Crystal & Space group & System & Theory & Volume [Å³/atom] & measured \\
\hline
cubic BAs & #216 & -1.5% biaxial strain in the (001) plane & r²SCAN & 13 & unstrained BAs (F-43m): volume 13.63 Å³/atom (diffraction) \\
Ta$_{3}$Ru$_{2}$Al & #123 & - & r²SCAN & 16 & - \\
ordered BiBr$_{1.5}$Cl$_{1.5}$ & #149 & - & r2SCAN+rVV10 & 33 & - \\
Na3Si5B3O16 & P63 & - & r²SCAN & 11 & - \\